barium bismuth niobium oxide (Ba2BiNbO6) [R-3] | r²SCAN | Fröhlich polaron mass for electrons: 0.880 m0 | Fröhlich α_e: 2.06 | binding energy of the large electron polaron: 145.5 meV | mean longitudinal optical phonon energy ħω_LO: 69 meV | high-frequency dielectric constant ε_∞ used in the polaron model: 5.48
Rb2GeIBr3 [Cm] | HSE | theoretical minimum vertical gap between the valence and conduction bands: 1.71 eV
barium tin sulfide (Ba3SnS5) [I4/mcm] | HSEsol | net magnetic moment μ: 0.0 Bohr magnetons per atom
SrZn2P2 [P-3m1] | r²SCAN | theoretical minimum vertical gap between the valence and conduction bands: 1.26 eV [experiment: smallest direct gap 1.89 eV (powder, diffuse reflectance)]
antifluorite Ca2Si | GGA-PBEsol | theoretical smallest direct gap: 0.468 eV [experiment: Ca2Si (Pnma): band gap 0.9 eV (298 K)]
strontium zinc nitride (SrZn2N2) [P-3m1] | r²SCAN | net magnetic moment μ: 0.0 Bohr magnetons per atom
brookite TiO2, temperature: 300 | r²SCAN | phonon thermal conductivity κ_ph in the direction where it is highest, from the Boltzmann equation with r2SCAN at 300 K: 5.89 W m⁻¹ K⁻¹ | isotopically pure average lattice thermal conductivity at 300 K (r2SCAN, BTE): 5.62 W m⁻¹ K⁻¹ | four-phonon scattering fraction for heat-carrying modes at 300 K from the Boltzmann transport equation with r2SCAN: 7 % | phonon mean free path at 50% cumulative lattice thermal conductivity at 300 K (BTE, r2SCAN): 23.7 nm
AgNO3 [R3c] | r²SCAN | volume per atom: 13 A^3/atom [experiment: AgNO3 (Pbca): volume 12.97 Å³/atom (diffraction)]
epsilon-InSe [P-6m2], nanosheet, 3 layers | PBE+D3(BJ) | cleavage energy E_cl: 0.3 J/m^2
intermetallic LiIrAl2 [Fm-3m] | PET-OMAD-S (machine-learned potential) (remark: without LO-TO splitting) | top zone-centre optical mode: 433 cm-1
Y3NF6 [Fd-3m] | HSE | theoretical minimum vertical gap between the valence and conduction bands: 4.44 eV
LaTi2O5F [Pnma] | HSE | theoretical minimum vertical gap between the valence and conduction bands: 4.46 eV